composition & method & unit cell volume [Å³] \\
\hline
CoH18C2S2N2O12 (P-1, Z = 1, 293 K, diffraction) & experiment & 319 \\
Sr2CdAs2 (Cmc21, Z = 4, 150 K, diffraction) & experiment & 570.3 \\
LiFe5O8 (P4332, 56 atoms per cell, diffraction) & experiment & 575.8 \\
CsMo3O9 (C2/m, 52 atoms per cell, diffraction) & experiment & 783.2 \\